First-principles data

According to PBEsol+DMFT at 600 K, paramagnetic, monoclinic La2NiAlO6 (C2/m, no. 12) (double counting: following, kelvin: 600) has a paramagnetic DFT+DMFT gap of 0.0 eV, a largest long-lived local moment of the paramagnet along a single axis from dynamical mean-field theory of 1.0 μ_B and a maximum DMFT instantaneous local moment √⟨m_z²⟩ of 1.34 μ_B.

At the r2SCAN level, orthorhombic ZrIrGa2 (Cmcm, no. 63) (treated as non-magnetic) shows an E_f of -0.8 eV/atom.

According to r2SCAN, tetragonal BaXeF8 (I-4, no. 82) has a magnetization M of 0.0 μ_B/atom.

At the r2SCAN level, cubic LiMgZnGa (F-43m, no. 216) shows a magnetization M of 0.0 μ_B/atom.

According to r2SCAN, tetragonal EuClF (europium(II) chloride fluoride) (P4/nmm, no. 129) has a maximum local magnetic moment of 6.77 μ_B, a net magnetization of 1.40 T and an energy of the lowest non-ferromagnetic order relative to the ferromagnetic state of 0.0 meV per magnetic atom.

At the r2SCAN+rVV10 level, tetragonal Cs2PbHgTe4 (I-42m, no. 121) shows an atomic volume of 39 A^3/atom.

At the r2SCAN level, hcp Ag (P63/mmc) (+0.5% biaxial strain in the (0001) plane) shows a lowest zone-center optical phonon frequency (negative if imaginary) of 69.45 1/cm.

According to HSE06, GaTeCl (P3m1) has a calculated direct band gap of 2.77 eV.

According to HSE06, rhombohedral GeI2 (germanium(II) iodide) (R-3m, no. 166) has a calculated energy gap of 2.6 eV. Experiment gives GeI2 (P-3m1) a band gap of 2.59 eV (optical measurement).

At the r2SCAN+D3(BJ) level, a free-standing 2D crystal of monoclinic TiSnSe2Te2 (Pm, no. 6) (1L) shows a cleavage energy Ecl of 0.3 J/m2.

According to PBE, tetragonal Cu3Ag3Sn2 (P4mm, no. 99) (at a pressure of 5 GPa) has a unit-cell edge length a of 3.289 angstrom, a c of 12.21 angstrom, a ρ of 9.450 g/cm^3, a mean distance to the closest neighbouring atom of 2.738 angstrom, a shortest Cu nearest-neighbour distance of 2.691 angstrom and a maximum distance from Cu to its first-shell neighbors of 3.289 angstrom.

According to r2SCAN+U, orthorhombic Fe7O8 (Immm, no. 71) has an E_f of -1.5 eV/atom.